Crystal & Space group & Case & Method & Result & lab value \\
\hline
Y3CuO6 & P-1 & Cu vacancy & r2SCAN with HSE06 band edges & d_FC (hole capture, initial charge state 0) 0.87 eV & - \\
Ge5Te6(10-1) surface & C2/m, monoclinic & Ge5Te6 termination above Ge5Te6 & r2SCAN+rVV10 & shift of the outer Ge atoms toward the vacuum, relative to the slab midplane -0.20 Å & - \\
Cr2SeS3 & P3m1 & - & r2SCAN+rVV10 & √⟨u²⟩ per Cartesian component for Cr at 298 K 0.081 Å; √⟨u²⟩ per Cartesian component for Se at 298 K 0.088 Å; √⟨u²⟩ per Cartesian component for S at 298 K 0.088 Å & - \\
WSrON2 & Pca21, orthorhombic & - & HSE & high-frequency dielectric constant ε_∞ 6.94; index of refraction 2.63; birefringence 0.269; normal-incidence reflectance below the band gap 0.202; electronic polarizability α_e 10.3 Å³ per formula unit & - \\
CuPt-ordered In0.5Ga0.5Sb & R3m, rhombohedral & - & r2SCAN+rVV10 & single-crystal elastic constant C11 88.8 GPa; single-crystal elastic constant C12 30.6 GPa; single-crystal elastic constant C13 27.0 GPa; single-crystal elastic constant C33 99.0 GPa; single-crystal elastic constant C44 24.0 GPa; single-crystal elastic constant C14 -7.6 GPa & - \\
La2O3 & Pnma & -0.5% biaxial strain in the (100) plane & HSE & calculated minimum direct band gap 4.090 eV & La2O3 (C-form, Ia-3): optical gap = 5.6 eV (film, onset of strong absorption, UV absorption edge) \\
ilmenite-type SnTiO3 & R-3, rhombohedral & - & r2SCAN+rVV10 & modulus of rigidity (G) 30.0 GPa; elastic modulus 73.3 GPa; Poisson's ratio 0.22; volumetric mass density 4.69 g/cm3; B 24.7 GPa; elastic anisotropy index Aᵁ 6.2 & bulk modulus = 23 GPa (synchrotron powder diffraction in a diamond anvil cell to 19 GPa) \\
magnesium zirconate & R3c, rhombohedral & - & r²SCAN & electron Fröhlich parameter α_e 3.95; conduction-band polaron binding energy 349 meV; ⟨ħω_LO⟩ 83 meV & - \\